PBEsol+SOC predicts that CeFe2Si2 (I4/mmm) has a theoretical band gap of 0.00 eV.

In the lab, MoO3 (orthorhombic, Pnma) shows a cohesive energy of 2136 kJ/mol (atomization energy at 0 K) and a density of 4.69 g/cm³. r2SCAN meta-GGA gives MoO₃ (Cmcm, orthorhombic) an E_hull of 5 meV atom⁻¹, a cohesive energy Ec of 5.60 eV atom⁻¹ and a theoretical density of 4.18 g/cm^3.

r2SCAN shifted to the HSE06 gap with spin–orbit coupling predicts that NaTlThCl₆ (P-31c, trigonal) has an ordinary index no at 589 nm (E ⊥ c) of 1.76 and a n (E ∥ c, λ = 589 nm) of 1.75.

r2SCAN+rVV10 shifted to the HSE06 gap gives Na₃CeY₃Se₈ (R-3m, rhombohedral) an ordinary index no at 589 nm (E ⊥ c) of 2.72 and a n (E ∥ c, λ = 589 nm) of 2.41.

r2SCAN meta-GGA gives Y3Cu7Zn2 (R-3m) a bulk modulus B0 of 103 GPa.

r2SCAN meta-GGA gives FeAuSi₂ (P2/c, monoclinic) a net spin moment of 0.00 μB/atom.

r2SCAN meta-GGA gives Si₁₉Te₈ (R3c, rhombohedral) an enthalpy of formation of 0.05 eV atom⁻¹.

r2SCAN+rVV10 predicts that amorphous TiO₂-Al₂O₃-Ta₂O₅ (molar ratio 74.2:18.2:7.5) (remark: a learned potential made the glass) has an average Z*(Al) of 3.26 e, an average Z*(O) of -2.36 e, an average Z*(Ta) of 5.89 e and an average Z*(Ti) of 4.86 e.

In the lab, Fe5Si3 (P63/mcm) shows a bulk modulus of 172 GPa (Synchrotron XRD to 96 GPa). r2SCAN meta-GGA predicts that η-Fe₅Si₃ (remark: In frozen waves, with the same functional and other k-points, the mode nearest to the one at 12i cm⁻¹ lies at 99, so that frequency is doubtful) has a pressure derivative of the highest mode frequency of 4.7 cm-1/GPa, a −d ln ω_max/d ln V of 1.80, a minimum of −∂ln ωi/∂ln V over modes with ωi ≥ 50 cm-1 of 1.1 and a volumetric elastic modulus of 182 GPa.

r2SCAN meta-GGA predicts that Mg7Ga3 (C2/m) has an elastic shear modulus of 19.8 GPa, an E-modulus of 52.1 GPa, a ν of 0.32, a theoretical density of 3.15 g/cm^3, a hydrostatic bulk modulus of 46.9 GPa and an A^U of 0.60.

HSE06 hybrid DFT gives C₁₂H₁₄O₃ (P-1, triclinic) a theoretical band gap of 5.22 eV.

CAM-B3LYP gives CdHgSeTe (Pm) a theoretical band gap of 2.74 eV.

r2SCAN with spin–orbit coupling predicts that Sr2MoO5 (P1) has a valence-band spin splitting Δv of 0.00 meV, a spin splitting ΔCB of 7 meV and a conduction band spin splitting parameter αc of 0.07 eV Å.

r2SCAN meta-GGA predicts that Ni₅AlAs₂ (Immm, orthorhombic) has a lightness in the CIE L*a*b* color space of 79, an a* of 3, a CIELAB b* of 11 and a CIELAB chroma C* of 12.

r2SCAN+rVV10 predicts that Fr₂RbAsI₆ (Fm-3m, cubic) has a frequency of the uppermost I NQR line of 224 MHz.

an optimally tuned hybrid predicts that H₂SiCO (Cmc2₁, orthorhombic) has a theoretical band gap of 8.04 eV.

r2SCAN meta-GGA predicts that MgCdS₂ (P3m1, trigonal) (at a temperature of 300 K) has a frequency below which phonons contribute 50% of κL in 100 nm grains of 83 cm-1 and a frequency below which phonons contribute 90% of κL in 100 nm grains of 155 cm-1.

r2SCAN+rVV10 with HSE06 band edges predicts that an antimony antisite on the cerium site (SbCe) in Na₂CeSb₂S₆ (C2/m, monoclinic) (in the growth environment that most promotes this defect) (remark: further charges may be stable) has a formation energy in the +1 charge state with the Fermi level at the valence band maximum of -0.11 eV.

r2SCAN+rVV10 predicts that the (1 0 1) Ga₂TeSe₂ surface (I4₁md, tetragonal) (top layer a half layer of Ga, then 3 Se, from the bulk band edges) has a surface ionization potential (IP) of 5.41 eV.

r2SCAN+rVV10 predicts that Rb₂CuCl₄ (Cmce, orthorhombic) has a Cu–Cl nearest-neighbor distance of 2.27 Å and a Rb–Cl nearest-neighbor distance of 3.25 Å.

HSE06+D3 gives C₁₆H₈N₂ (P-1, triclinic) (under 2 GPa pressure) a theoretical smallest direct gap of 2.037 eV.

r2SCAN meta-GGA gives Y3NbFe8 (R3m) a V/N of 15.9 A^3/atom.

r2SCAN meta-GGA gives Nb₅Pt₃O (P6₃/mcm, hexagonal) a Nb 4d projected DOS at the Fermi level (states/eV per Nb atom) of 1.00, a Pt 5d projected DOS at the Fermi level (states/eV per Pt atom) of 0.36 and an O 2p projected DOS at the Fermi level (states/eV per O atom) of 0.093.

When CsBeF3 (Pnma) is measured, the volume is 18.54 Å³/atom (diffraction). r2SCAN meta-GGA predicts that CsBeF₃ (Pnma, orthorhombic) has a V/N of 18.3 A^3/atom.

HSE06 hybrid DFT gives C9H10Br2N2O3 (P-1) a theoretical band gap of 4.21 eV.

HSE06 with spin–orbit coupling gives free carriers (electrons) in BaMgS₂ (Pmmn, orthorhombic) a thermoelectric power at 600 K and a carrier density of 1e+18 cm⁻³ of -496 μV/K, a thermoelectric power at 600 K and a carrier density of 1e+19 cm⁻³ of -300 μV/K and a thermoelectric power at 600 K and a carrier density of 1e+20 cm⁻³ of -125 μV/K.

r2SCAN meta-GGA gives Zr₆CuAu (Pm-3, cubic) a volume-normalised absorption cross-section of a small spherical particle in water over 400–700 nm of 15 μm²/μm³ and a volume-normalised absorption cross-section of a small spherical particle in water over 700–1350 nm of 3.2 μm²/μm³.

r2SCAN with HSE06 band edges predicts that interstitial Se in chalcopyrite AgAlSe2 (I-42d) (in the growth that favours it most) (remark: further charges may be stable) has a formation energy in the +2 charge state with the Fermi level at the valence band maximum of 1.36 eV, a formation energy in the +1 charge state with the Fermi level at the valence band maximum of 1.29 eV, a formation energy in the 0 charge state with the Fermi level at the valence band maximum of 1.76 eV, a formation energy in the -1 charge state with the Fermi level at the valence band maximum of 3.85 eV and a formation energy in the -2 charge state with the Fermi level at the valence band maximum of 5.87 eV.

HSE06 hybrid DFT gives a nitrogen-on-sulfur substitution (NS) in SnGeS₃ (P2₁/c, monoclinic) (atomic position 4e: 0.05, 0.68, 0.92) (remark: further charges may be stable) a (0/−1) CTL above the VBM of 0.09 eV and a (0/−1) CTL below the CBM of 2.08 eV.

Experimentally, AgSbO3 (Fd-3m) has an optical gap of 2.3 eV (at room temperature, by spectroscopic ellipsometry, on a polished pressed pellet). HSEsol gives defect pyrochlore AgSbO₃ a theoretical direct gap Eg^dir of 2.20 eV.

r2SCAN+rVV10 predicts that C12H16Cl2N4Ni (P21/c) has a nitrogen 2p occupation number per atom of 4.1, a mean energy of the filled nitrogen 2p states measured from the valence band edge of -6.37 eV, a hydrogen 1s occupation number per atom of 0.6, a mean energy of the filled hydrogen 1s states measured from the valence band edge of -7.14 eV, a nickel 3d occupation number per atom of 8.3 and a mean energy of the filled nickel 3d states measured from the valence band edge of -1.65 eV.

DFT (PBEsol) gives LiKHgTe (F-43m) (remark: doubtful) a static dielectric constant of 33.4.